Simulation summary

O3W [R3c] / hybrid DFT (HSE06) / calculated band gap: 3.5 eV; vs experiment: O3W (monoclinic I (γ), P21/c): band gap = 2.71 eV (quasi-cubic-like crystals, nearly equal {002}, {200}, {020} facets)
rocksalt BrNa, (001)-oriented surface, t_film = 6.0 Å / DFT (r2SCAN) / calculated smallest direct gap: 5.116 eV; vs experiment: bulk BrNa (Fm-3m): band gap = 7.1 eV